{"formula": "La6SiP2Se3", "sg": "C2/m", "xc": "r²SCAN+rVV10", "formation energy relative to the convex hull [meV atom⁻¹]": 7, "cohesive energy (E_coh) [eV atom⁻¹]": 5.72, "density of states at the Fermi energy [per eV per atom]": 0.34, "γ_bare [mJ/(mol K²)]": 9.6, "density [g/cm³]": 5.65}
{"formula": "Y6RuS4", "sg": "Cmcm", "xc": "r2SCAN", "formation energy relative to the convex hull [meV atom⁻¹]": 0.0, "cohesive energy (E_coh) [eV atom⁻¹]": 5.63, "density of states at the Fermi energy [per eV per atom]": 0.41, "γ_bare [mJ/(mol K²)]": 10.7, "density [g/cm³]": 5.07}
{"formula": "MnVTe4", "sg": "P2/m", "xc": "r²SCAN+rVV10", "formation energy relative to the convex hull [meV atom⁻¹]": 49, "cohesive energy (E_coh) [eV atom⁻¹]": 3.50, "density of states at the Fermi energy [per eV per atom]": 0.34, "γ_bare [mJ/(mol K²)]": 4.80, "density [g/cm³]": 6.38, "SOC-corrected formation energy [eV atom⁻¹]": -0.432}
{"formula": "Ruddlesden–Popper Sr3Ru2O7", "sg": "Ccce", "xc": "r2SCAN", "formation energy relative to the convex hull [meV atom⁻¹]": 0.0, "cohesive energy (E_coh) [eV atom⁻¹]": 5.39, "density of states at the Fermi energy [per eV per atom]": 0.24, "γ_bare [mJ/(mol K²)]": 6.8, "density [g/cm³]": 6.09, "lab value": "Sommerfeld coefficient = 220 mJ/(mol K²) (by heat capacity)"}